Simulation summary

Task: estimate the G0W0@r2SCAN result for ErBiO3 [R3c, rhombohedral] (remark: 4f levels left out).
Answer: bandgap calculated with G0W0 4.58 eV

Task: estimate the G0W0@r2SCAN result for Na3SbSe3 [P213, cubic].
Answer: bandgap calculated with G0W0 3.29 eV

Task: estimate the G0W0@r2SCAN result for Cd4BeS5 [I-4].
Answer: bandgap calculated with G0W0 2.96 eV

Q: What does G0W0@r2SCAN give for AgGaTe2 [I-42d, tetragonal]?
A: The bandgap calculated with G0W0 is 1.41 eV.
Experiment gives it a band gap of 1.15 eV.

Q: What does G0W0@r2SCAN give for Ba2HoSbO6 [Fm-3m, cubic] (remark: 4f levels left out)?
A: The bandgap calculated with G0W0 is 6.39 eV.